Calculated properties

- Sr2TeF2 (space group I4/mmm), S on F's site, in the growth that favours it most: r2SCAN with HSE06 band edges (remark: further charges may be stable) formation energy for E$_{F}$ in the middle of the band gap 1.15 eV
- Mg$_{5}$MnSe$_{6}$ (space group C2/m): r2SCAN meta-GGA mean Mn spin moment together with the spin it induces in its surroundings 5 Bohr magnetons
- Fm$\bar{3}$m NaF(100) on top of R$\bar{3}$ SbI$_{3}$(10$\bar{1}$1): r2SCAN+rVV10 with HSE06 band edges valence band offset (NaF relative to SbI$_{3}$) -2.41 eV, conduction band offset (NaF relative to SbI$_{3}$) 4.24 eV
- K$_{2}$O$_{12}$P$_{4}$Sr (space group I$\bar{4}$): r2SCAN meta-GGA rms vibrational amplitude of potassium in the c direction at 298 K 0.132 Å, rms vibrational amplitude of potassium in a direction perpendicular to c at 298 K 0.162 Å, rms vibrational amplitude of strontium in the c direction at 298 K 0.094 Å, rms vibrational amplitude of strontium in a direction perpendicular to c at 298 K 0.090 Å, rms vibrational amplitude of phosphorus in the c direction at 298 K 0.092 Å, rms vibrational amplitude of phosphorus in a direction perpendicular to c at 298 K 0.090 Å
- tricobalt boride (space group Cmcm): r2SCAN meta-GGA width of the hyperbolic frequency range 0.00 eV, average interband contribution to Im(ε) in the 800–2500 nm range 40
- neodymium(III) iodate (space group P2$_{1}$/c), europium at the neodymium position: r2SCAN with HSE06 band edges non-4f unpaired-electron count for net charge 0 6, non-4f unpaired-electron count for net charge -1 7
- AlCuSr$_{2}$ (space group Amm2): r2SCAN meta-GGA formation energy -0.11 eV per atom
- C$_{4}$H$_{12}$N$_{2}$O$_{10}$P$_{2}$V$_{2}$ (space group P2$_{1}$/c): r2SCAN+U+rVV10 b-axis hole effective mass 3.7 m_0, c-axis hole mass m$_{h}$,c 45 m_0
- CuO$_{4}$YZn$_{2}$ (space group P$\bar{3}$m1): r2SCAN meta-GGA formation energy -2.08 eV per atom
- FrBe4As3 (space group P4/mmm): r2SCAN meta-GGA principal component of the electric field gradient at the francium site -23.2 ×10²¹ V/m², η of the EFG at Fr 0.00, principal component of the electric field gradient at the beryllium site -0.43 ×10²¹ V/m², η of the EFG at Be 0.55, absolute value of eQV_zz/h at the beryllium nucleus 0.549 MHz, maximum beryllium nuclear quadrupole resonance (NQR) frequency 0.288 MHz
- CdMgMnTe$_{3}$ (space group P3m1): r2SCAN+rVV10 formation energy -0.69 eV per atom
- Nb$_{3}$Si$_{4}$Ti$_{2}$ (space group P2$_{1}$/c): r2SCAN meta-GGA stiffness coefficient c$_{11}$ 318 GPa, stiffness coefficient c$_{12}$ 122 GPa, stiffness coefficient c$_{13}$ 88.1 GPa, stiffness coefficient c$_{22}$ 324 GPa, stiffness coefficient c$_{23}$ 91.6 GPa, stiffness coefficient c$_{33}$ 326 GPa
- R-3m CuInO2(01-12) on F-43m InAs(110): r2SCAN+rVV10 with HSE06 band edges valence band offset (CuInO$_{2}$ relative to InAs) -0.80 eV, conduction band offset (CuInO$_{2}$ relative to InAs) 0.60 eV
- HfNbGaC (space group P-6m2): r2SCAN meta-GGA D$_{calc}$ 9.650 g cm⁻³, average nearest-neighbor distance ⟨d$_{NN}$⟩ 2.384 Å, cell length a 3.191 Å, lattice parameter c 13.78 Å, avg. NN distance at the Hf site (3 neighbors) 2.239 Å
- LiN$_{4}$RuSr$_{2}$ (space group P2$_{1}$/m): r2SCAN meta-GGA calculated band gap E$_{g}$ 0.13 eV
- Cu$_{2}$O$_{4}$Y (space group C2/c): r2SCAN meta-GGA net magnetic moment μ 0.00 μB/atom
- Ag$_{3}$FePd$_{6}$ (space group P2$_{1}$/m): r2SCAN meta-GGA cell volume per atom 15.4 A^3/atom
- Hf2(PO4)2(SO4) (space group Cc): r2SCAN+SOC r2SCAN+SOC band gap 5.59 eV
- Bi$_{3}$SbTe$_{6}$ (space group P2$_{1}$/m): r2SCAN+rVV10 net magnetic moment μ 0.00 μB/atom
- Bi2MgO6 (space group P42/mnm): HSE06 hybrid DFT calculated band gap E$_{g}$ 1.21 eV [experiment: band gap 1.66 eV (trirutile, powder, UV-Vis diffuse reflectance)]
- SbSe$_{3}$Sn (space group P2$_{1}$/m): r2SCAN+rVV10 DOS(E$_{F}$) (with SOC) 0.47 per eV per atom
- 1T-palladium disulfide: r2SCAN meta-GGA D$_{calc}$ 4.77 g cm⁻³, ΔE vs. competing phases 109 meV atom⁻¹, cohesive energy (E$_{coh}$) 3.57 eV per atom [experiment: PdS2 (Pbca): density 4.91 g/cm³]
- BaIn$_{2}$Pt$_{2}$ (space group P4/nmm): r2SCAN meta-GGA g(E$_{F}$) 0.54 per eV per atom
- HfPdSi (space group P$\bar{6}$2m): r2SCAN meta-GGA 5d-projected local density of states at the Fermi level per eV per hafnium atom 0.57, 4d-projected local density of states at the Fermi level per eV per palladium atom 0.24, 3p-projected local density of states at the Fermi level per eV per silicon atom 0.22
- SSb (space group P6$_{3}$mc): DFT-LDA relative total energy (P$\bar{3}$m1 phase taken as zero) 390.5 meV atom⁻¹
- Ba$_{2}$FeO$_{6}$Ti (space group P3m1): HSE06 hybrid DFT calculated single-spin-channel band gap 2.65 eV
- AgLi$_{3}$Pd$_{2}$Y$_{6}$ (space group I4mm): r2SCAN meta-GGA D$_{calc}$ 5.084 g cm⁻³, average nearest-neighbor distance ⟨d$_{NN}$⟩ 3.070 Å, cell length a 5.100 Å, lattice parameter c 21.97 Å, mean nearest-neighbour (NN) distance of silver for a coordination number of 8 3.149 Å, mean nearest-neighbour (NN) distance of lithium for a coordination number of 8 3.204 Å
- CdHg$_{2}$MgSe$_{4}$ (space group I$\bar{4}$2m): derived from AMSET without the carriers' screening of phonons (r2SCAN's bands fitted to HSE06's, with spin-orbit coupling), and from the phonons' Boltzmann equation (r2SCAN+rVV10) dimensionless figure of merit at 600 K, optimised over electron concentration, with the phonon thermal conductivity scaled from 300 K 0.41
- BaLa2Te3 (space group Immm): r2SCAN+rVV10 cell volume per atom 36.2 A^3/atom
- Nb$_{6}$RhW (space group Pm$\bar{3}$), neutral rhodium-on-niobium antisite defect, 32-atom simulation cell, with respect to the elemental phases: GGA-PBEsol formation energy -0.49 eV
- C6H24I2N4O2 (space group P21/c): r2SCAN+SOC r2SCAN+SOC band gap 4.70 eV
- GaCrGeO6 (space group P42nm): r2SCAN+U net magnetic moment μ 0.11 μB/atom